Compound; Space group; System; measured; Functional; Remark; Result
Sr2Cu2Sn; C2/c; -; -; r2SCAN meta-GGA; -; "mean Bader charge (Sr) 1.30 e; mean Bader charge (Cu) -0.68 e; mean Bader charge (Sn) -1.23 e"
GeOS₂Sr; P2₁2₁2₁; evaluated at temperature T = 300 K; -; r2SCAN meta-GGA; -; "lattice thermal conductivity within one 100 nm grain (a) 1.7 W/(m K); lattice thermal conductivity within one 100 nm grain (b) 0.91 W/(m K); lattice thermal conductivity within one 100 nm grain (c) 0.81 W/(m K)"
Y₃Sc₃RuBi₂ intermetallic; P6̄2m; -; -; r²SCAN+rVV10; -; "site moments (Y) 0.04 μB; site moments (Ru) 0.09 μB"
AgInS₂(101) (I4̄2d) grown on Ba₂ZnO₃(010) (C2/c); -; -; -; r²SCAN+rVV10 with HSE06 band edges; -; "valence offset (film less substrate) -0.313 eV; conduction offset (film less substrate) -3.33 eV"
MgHgSe2; Cm; holes; -; HSE06 + SOC; -; "highest power factor over relaxation time (300 K) 7.7 ×10¹⁰ W/(m K² s); highest power factor over relaxation time (600 K) 22 ×10¹⁰ W/(m K² s); highest power factor over relaxation time (900 K) 37 ×10¹⁰ W/(m K² s)"
cubic BaSnO3; Pm-3m; K on Ba's site; -; DD-RSH-CAM; further charges may be stable; "transition level above valence band (0/-1) 1.31 eV; transition level below conduction band (0/-1) 2.39 eV"
scandium cobalt nickel arsenide ScCoNi₃As₄; R3m; -; -; r²SCAN+rVV10; -; volume 15 Å³/atom
La2Ir3Sb4; Pnma; -; -; r2SCAN meta-GGA; -; "mean Bader basin volume (La) 21.9 Å³; mean Bader basin volume (Ir) 23.8 Å³; mean Bader basin volume (Sb) 23.5 Å³"
Ta₂Nb₃Mo₄ intermetallic; P3̄m1; -; -; r2SCAN meta-GGA; -; "plasma frequency 6.31 eV; rms Fermi velocity 6.26 ×10⁵ m/s; resistivity times mean free path 8.36 ×10⁻¹⁶ Ω m²; lowest plasma frequency 5.97 eV; highest plasma frequency 6.47 eV; resistivity times mean free path along best axis 7.94 ×10⁻¹⁶ Ω m²"
iridium antimonide IrSb₃; Im3̄; holes; -; HSE06 + SOC; -; "Seebeck coefficient at 900 K (doping 1e+18 per cm³) 341 μV/K; Seebeck coefficient at 900 K (doping 1e+19 per cm³) 184 μV/K; Seebeck coefficient at 900 K (doping 1e+20 per cm³) 80 μV/K"
Cs₂O₆P₂Ra; R3̄m; -; -; r2SCAN meta-GGA; -; "electron mass (in the ab plane) 0.60 m_e; electron mass (along c) 0.61 m_e"
Sc₅NiCu₄ intermetallic; P4/mmm; -; -; r2SCAN meta-GGA; -; "colour CIELAB (L*) 66; colour CIELAB (a*) 6; colour CIELAB (b*) 6; colour CIELAB (C*) 9"
titanium sulfide TiS; P6̄m2; -; TiS (R-3m): volume 14.86 Å³/atom (diffraction); r2SCAN meta-GGA; -; volume 15 Å³/atom
HNaO₄SiZn; P2₁2₁2₁; -; -; r2SCAN meta-GGA; -; "gap slope with pressure 33.7 meV/GPa; calculated gap slope with log volume -2.46 eV; calculated least direct gap slope with log volume -2.46 eV; hydrostatic bulk modulus 72.8 GPa"
niobium boride Nb₅B₆; Cmmm; -; -; r2SCAN meta-GGA; without LO-TO splitting; highest zone-center phonon frequency 752 cm-1
(112̄0)-oriented Ni₂O₆SbSc surface; R3; O termination above 2 O and, on the other side, O termination above O, O and Ni₂ScSb; -; r²SCAN+U; -; "mean surface energy 1.78 J/m²; filled surface states above valence top 0.92 eV; empty surface states below conduction bottom 1.09 eV; mean tensile surface stress averaged over directions 0.9 N/m"
Rh₅ZnGa₆ intermetallic; Immm; -; -; r2SCAN meta-GGA; -; "interband ε2 (3 eV) 14; interband ε2 (5 eV) 9.3"
LaN₄O₂P₂Sc; C2/c; -; -; HSE06 hybrid DFT; -; net magnetic moment 0.0 μB/atom
CdCu₂GeS₃Se; Cm; -; -; r2SCAN meta-GGA; -; "shear modulus (Hill average) 28.41 GPa; Young's modulus (Hill average) 75.53 GPa; Poisson's ratio (Hill average) 0.329; longitudinal speed of sound in a polycrystal 4.761 km/s; transverse speed of sound in a polycrystal 2.403 km/s"
rubidium lead antimonide RbPbSb; Pnma; -; -; r²SCAN+rVV10; -; "field gradient Vzz (Rb) 1.55 ×10²¹ V/m²; field gradient's asymmetry (Rb) 0.60; quadrupole coupling size (Rb) 5.01 MHz; highest NQR line (Rb) 2.65 MHz; field gradient Vzz (Pb) 6.60 ×10²¹ V/m²; field gradient's asymmetry (Pb) 0.29"
indium titanium telluride InTiTe₂; R3m; -; -; r²SCAN+rVV10; -; resistivity times mean free path along worst axis 176 ×10⁻¹⁶ Ω m²
silver gold fluoride Ag₅AuF₄; Cm; -; -; r2SCAN meta-GGA; signs depend on the cell's orientation; "piezoelectric stress coefficient (e31) -0.08 C/m²; piezoelectric stress coefficient (e32) -0.01 C/m²; piezoelectric stress coefficient (e33) 0.03 C/m²; piezoelectric stress coefficient (e35) -0.08 C/m²"
YPd₂Ga intermetallic; Pnma; -; -; r2SCAN meta-GGA; -; "elastic constant (C44) 31.3 GPa; elastic constant (C55) 44.3 GPa; elastic constant (C66) 40.1 GPa"
Pt₃Bi₄ intermetallic; C2/m; -; -; r²SCAN+rVV10; -; nearest neighbours (Pt–Bi) 2.75 Å